Within r2SCAN, MgLaNi2P2 (space group #164) is found to have a lattice constant a of 3.974 Å, a lattice constant c of 7.024 Å, a density of 5.922 g/cm³, a mean distance to the nearest neighbour of 2.482 Å and a shortest distance between two atoms of 2.312 Å.
Zr3N2 (space group #166) ([1-100] axis strained uniaxially by +1.2%) was studied in r2SCAN, where its lattice constant a equals 3.292 Å, its lattice constant c equals 23.59 Å, its density equals 6.838 g/cm³, its mean distance to the nearest neighbour equals 2.295 Å, its shortest distance from N to its first shell of neighbours equals 2.293 Å and its longest distance from N to its first shell of neighbours equals 2.321 Å.
Al4PAs3 (space group #160) (under biaxial strain of -1% in the (0001) plane) was studied in r2SCAN, where its lattice constant a equals 3.938 Å, its lattice constant c equals 39.16 Å, its density equals 3.445 g/cm³, its mean distance to the nearest neighbour equals 2.410 Å, its shortest distance from As to its first shell of neighbours equals 2.429 Å and its longest distance from As to its first shell of neighbours equals 2.455 Å.
Na6Si3OS8 (space group #14) was studied in PBE, where its lattice constant a equals 6.882 Å, its lattice constant b equals 14.483 Å, its lattice constant c equals 17.736 Å and its cell angle β equals 111.46 degrees.
Al7As4Sb3 (space group R3) (+0.8% uniaxial strain along [0001]) was studied in HSE06, where its lattice constant a equals 10.99 Å, its lattice constant c equals 10.28 Å, its density equals 3.953 g/cm³, its mean distance to the nearest neighbour equals 2.511 Å, its shortest distance from Sb to its first shell of neighbours equals 2.639 Å and its longest distance from Sb to its first shell of neighbours equals 2.660 Å.
Y-site Ti in YScO4 (space group #8) (doped with 25% titanium) was studied in r2SCAN, where its lattice constant a equals 6.568 Å, its lattice constant b equals 3.531 Å, its lattice constant c equals 5.908 Å, its mean distance from the doped site to its 7 nearest neighbours equals 2.063 Å and its change in volume per atom equals -3.511 %.
Within r²SCAN+D4, rutile-type CoF2 is found to have a lattice constant a of 4.652 Å and a lattice constant c of 3.182 Å. In experiments on it, a = 4.669, c = 3.196 Å (rutile).
Sr5Nb4O15 (space group P-3c1) was studied in revPBE, where its lattice constant a equals 5.745 Å and its lattice constant c equals 23.447 Å. Experiment gives it a = 5.655 Å (powder X-ray diffraction).
Nb-site Au (6-fold site) in Nb3B2 (space group #127) (1 in every 18 substituted) was studied in r2SCAN, where its lattice constant a equals 6.197 Å, its lattice constant c equals 3.319 Å, its mean distance from the doped site to its 6 nearest neighbours equals 2.563 Å and its change in volume per atom equals 0.465 %.
Zn-site Ag in Sc4Ir2PdZn (space group #166) (1 in every 4 substituted) was studied in r2SCAN, where its lattice constant a equals 4.608 Å, its lattice constant c equals 22.60 Å, its mean distance from the doped site to its 8 nearest neighbours equals 2.846 Å and its change in volume per atom equals 0.471 %.
Within RPBE, antifluorite K2S is found to have a lattice constant a of 7.624 Å. Experimentally, it has a = 7.406 Å (cubic).
Within HSE06, Rb2PbO3 (space group #62) is found to have a lattice constant a of 6.044 Å, a lattice constant b of 10.97 Å, a lattice constant c of 7.414 Å, a density of 5.758 g/cm³, a mean distance to the nearest neighbour of 2.334 Å and a shortest distance between two atoms of 2.019 Å. Measurements on it find a = 5.98, b = 10.8, c = 7.49 Å (diffraction, on the paper's own axes) and a density of 5.84 g/cm³ (single crystal, X-ray density, X-ray diffraction).
Within r²SCAN+D3(BJ), C2H6N10S2 (space group #2) (P = 4.5 GPa) is found to have a lattice constant a of 5.425 Å, a lattice constant b of 5.442 Å, a lattice constant c of 6.698 Å, a density of 2.155 g/cm³, a mean distance to the nearest neighbour of 1.248 Å and a shortest distance from N to its first shell of neighbours of 1.036 Å.
Al5N2P2As (space group #44) was studied in r2SCAN, where its lattice constant a equals 3.630 Å, its lattice constant b equals 3.631 Å, its lattice constant c equals 24.37 Å, its density equals 3.099 g/cm³ and its mean distance to the nearest neighbour equals 2.162 Å.
In5N2Sb3 (space group #44) was studied in r2SCAN, where its lattice constant a equals 3.418 Å, its lattice constant b equals 24.51 Å, its lattice constant c equals 5.633 Å, its density equals 6.809 g/cm³, its mean distance to the nearest neighbour equals 2.486 Å and its shortest distance from In to its first shell of neighbours equals 2.131 Å.
Within r2SCAN, ilmenite-type ZnGeO3 (space group #148) is found to have a lattice constant a of 4.976 Å, a lattice constant c of 13.86 Å, a density of 6.233 g/cm³, a mean distance to the nearest neighbour of 1.899 Å, a shortest distance from O to its first shell of neighbours of 1.875 Å and a longest distance from O to its first shell of neighbours of 1.997 Å. In experiments on it, a = 4.957, c = 13.86 Å (ilmenite type, high-pressure phase).